[rev-vdW-DF2] Ag2SrGe2 [I4/mmm, tetragonal]: atomic volume = 22.1 Å^3/atom; vs experiment: volume = 21.49 Å³/atom (diffraction)